Calculations on rhombohedral Rb₄CaF₆ (R3̄c, No. 167) with DFT-HSE06 yield a calculated bandgap energy of 7.97 eV.

Calculations on orthorhombic Mg₂FeO₄ (Cmmm, No. 65) with r2SCAN+U yield a mean Mg on-site force constant of 180 N/m, a mean Fe on-site force constant of 528 N/m and a mean O on-site force constant of 231 N/m.

With DFT-r2SCAN, we obtain for hexagonal ZrRuC (P6̄2m, No. 189) a mean ε2 over 800–2500 nm (interband only, no Drude term) of 14.

Calculations on Li5ThO5 (C2/m) with DFT-r2SCAN yield a spin contribution to the total magnetic moment with SOC of 0.72 μB per formula unit.

Calculations on LaSc2S3 (P-3m1) with DFT-r2SCAN yield a number of electrons in occupied 5d states per La atom of 2.2, a number of electrons in occupied 4f states per La atom of 0.2, a centre of gravity of the occupied La 4f states with respect to the Fermi energy of -2.38 eV, a number of electrons in occupied 3d states per Sc atom of 1.9, a centre of gravity of the occupied Sc 3d states with respect to the Fermi energy of -3.64 eV and a number of electrons in occupied 3p states per S atom of 4.7.

With DFT-PBEsol, we obtain for trigonal Sr₂MnZnO₂S₂ (P3m1, No. 156) a reflectivity at 589 nm of 18.13 %, a refractive index n (λ = 589 nm) of 2.479, an absorption index k at 589 nm of 0.086, a refractive index n (λ = 193 nm) of 2.236 and an absorption index k at 193 nm of 1.415.

Calculations on Ca2AgCuF8 (P-1) with DFT-HSE06 yield a calculated smallest direct band-gap energy E_g,dir of 3.46 eV.

With DFT-r2SCAN, we obtain for cubic MoAl₁₂ (Im3̄, No. 204) an energy below which phonons contribute half of the electrical resistivity at 77 K of 19 meV.

Calculations on rhombohedral In₂Ga₅As₇ (R3m, No. 160) with DFT-PBEsol yield a mean atomic volume of 24.2 Å3/atom.

With DFT-r2SCAN, we obtain for hexagonal Ti₄InSiC₂ (P6̄m2, No. 187) an elastic shear modulus of 115 GPa, a Young's modulus of 276 GPa, a Poisson ratio (ν) of 0.20, a mass density of 5.34 g/cm^3, a bulk modulus (K) of 153 GPa and an elastic anisotropy index Aᵁ of 0.00.

With r2SCAN+rVV10, we obtain for the cubic SrF₂ (111)/trigonal Pr₂O₃ (0001) interface an interfacial work of separation of 1.32 J m-2, a shortest interatomic distance across the interface of 2.45 Å and an interfacial dipole energy of 0.0649 eV.

With DFT-r2SCAN, we obtain for tin dissolved at low concentration in tetragonal niobium monophosphide (NbP) (I4₁md, No. 109) (remark: it replaces P) a solution energy E_sol at solute saturation of 2.01 eV and a volume change of 10.6 Å³ per solute atom.

Calculations on monoclinic calcium metavanadate (CaV₂O₆) (C2/m, No. 12) with r2SCAN shifted to the HSE06 gap yield a 589 nm index of refraction with vibration direction nearly normal to (001) of 2.16, an index of refraction along b at a wavelength of 589 nm of 2.27 and a principal refractive index at 589 nm (7° from a) of 2.40.

Calculations on monoclinic MgAl₄HfN₆ (Cm, No. 8) with DFT-r2SCAN yield a ΔE_f of -1.56 eV per atom.

With DFT-r2SCAN, we obtain for TaNbInC (P-6m2) an electronic density of states at the Fermi level N(E_F) of 0.40 per eV per atom.

Calculations on SiCaOxNy glass (Si:Ca = 67:33, O:N = 41:59) with r2SCAN+rVV10 (remark: a learned potential made the glass) yield a ρ of 2.893 g/cm^3, a Young's modulus of 117.616 GPa, an average cation coordination of 4.696, an average bond distance of 2.039 Å and an energy of formation ΔE_f of -1.992 eV per atom.

With r2SCAN+rVV10, we obtain for Ti₀.₇₂Ta₀.₂₈O₂.₁₄ glass (remark: a learned potential made the glass; this method failed its lab check; its conductivities tend to be low) a thermal conductivity at 300 K from Allen-Feldman theory of 0.962 W/(m·K) and a thermal diffusivity α at 300 K of 0.382 mm²/s.

With r2SCAN+rVV10, we obtain for the rutile-type IrO₂ (110)/orthorhombic PtGe₂ (101) interface an interfacial work of separation of 2.21 J m-2, a shortest interatomic distance across the interface of 1.84 Å and a contact potential difference Φ(IrO₂) − Φ(PtGe₂) of 1.27 eV.

With DFT-r2SCAN, we obtain for NiAs-type baria (+1.2% uniaxial deformation along [11̄00]) an E_strain of 0.691 meV per atom and a uniaxial stress (tension positive) of 0.903 GPa.

With DFT-r2SCAN, we obtain for tetragonal Zr₆PdZn (I4/mmm, No. 139) a CIELAB lightness of 83, a CIELAB a* (+ red, − green) of -1, a b* of 9 and a CIE 1976 a,b chroma of 9.

With r2SCAN+rVV10 with HSE06 band edges, we obtain for I4/mcm BaTe2(100) on F-43m InAs(111)A a valence band offset ΔE_v (positive if lower in InAs) of 0.662 eV and a conduction band offset ΔE_c (positive if lower in InAs) of 1.45 eV.

Calculations on cubic K₂MgNpO₆ (Fm3̄m, No. 225) with DFT-r2SCAN yield an imaginary part of the interband dielectric function at 0.5 eV of 21, an imaginary part of the interband dielectric function at 0.75 eV of 7.3, an imaginary part of the interband dielectric function at 1 eV of 1.5, an imaginary part of the interband dielectric function at 1.25 eV of 0.71, an imaginary part of the interband dielectric function at 1.5 eV of 0.02 and an imaginary part of the interband dielectric function at 2 eV of 1.9.

With DFT-r2SCAN, we obtain for CaIr2In7 (I4/mmm) a 11 component of the elastic stiffness tensor in Voigt notation of 132 GPa, a 12 component of the elastic stiffness tensor in Voigt notation of 43.2 GPa, a 13 component of the elastic stiffness tensor in Voigt notation of 60.5 GPa, a 33 component of the elastic stiffness tensor in Voigt notation of 103 GPa, a 44 component of the elastic stiffness tensor in Voigt notation of 31.3 GPa and a 66 component of the elastic stiffness tensor in Voigt notation of 29.7 GPa.

With r2SCAN+rVV10, we obtain for Ge₀.₆Bi₀.₃₄Si₀.₀₆O₁.₈₃ glass (remark: a learned potential made the glass) an average Z*(Bi) of 3.91 e, an average Z*(Ge) of 3.52 e, an average Z*(O) of -1.98 e and an average Z*(Si) of 3.43 e.

Calculations on triclinic C₁₀H₃Br₂Cl₂IN₂ (P1, No. 1) with r2SCAN+rVV10 yield a mean atomic volume of 16.4 Å3/atom. As measured, C10H3Br2Cl2IN2 (P1) has a volume of 16.71 Å³/atom (110 K, diffraction).

With DFT-r2SCAN, we obtain for NaLa2IrO6 (P21/c) an energy required to liberate one O₂ molecule of 3.40 eV per molecule and a mass of O₂ liberated in step 1 per unit mass of starting material of 4.5 %.

Calculations on CaRhRuO6 (P-31c) with DFT-r2SCAN yield an electron DOS effective mass of 3.9 mₑ, a CB effective density of states at 300 K of 2e+20 cm^-3, a CB1–CB2 separation within the CBM spin channel of 0.00 eV, a m_h* of 8.3 mₑ, a density of states effective mass of holes of 16 mₑ and a N_v at 300 K of 1.6e+21 cm^-3.

Calculations on monoclinic K₃FeIn₂O₆ (C2/m, No. 12) with r2SCAN+U yield an electron effective mass along b of 1.2 mₑ, an effective mass of electrons along the crystallographic a axis of 1.5 mₑ and an effective mass of electrons along the ab-plane normal of 6.4 mₑ.

With DFT-r2SCAN, we obtain for monoclinic Sr₂Ag₂In₃ (C2/m, No. 12) an elastic shear modulus of 18.9 GPa, a Young's modulus of 49.5 GPa, a Poisson ratio (ν) of 0.31, a mass density of 6.46 g/cm^3, a bulk modulus (K) of 41.6 GPa and an elastic anisotropy index Aᵁ of 1.0.

Calculations on the orthorhombic Ti₉Se₂ (010)/tetragonal NbP (001) interface with r2SCAN+rVV10 yield a shortest interatomic distance across the interface of 2.54 Å.

With DFT-r2SCAN, we obtain for tetragonal SrCa₂LaRu (P4/mmm, No. 123) a 11 component of the elastic stiffness tensor in Voigt notation of 43.2 GPa, a 13 component of the elastic stiffness tensor in Voigt notation of 23.7 GPa, a 33 component of the elastic stiffness tensor in Voigt notation of 74.2 GPa, a 44 component of the elastic stiffness tensor in Voigt notation of 18.7 GPa and a 66 component of the elastic stiffness tensor in Voigt notation of 8.0 GPa.

With r2SCAN+rVV10, we obtain for tetragonal CdGa₂SnAs₄ (I4̄2m, No. 121) a slope of E_g versus pressure of 85.2 meV/GPa, a calculated bandgap volume deformation potential α_V of -5.57 eV, a calculated change in the smallest direct energy gap per unit volumetric strain of -5.57 eV and a bulk modulus (K) of 65.4 GPa.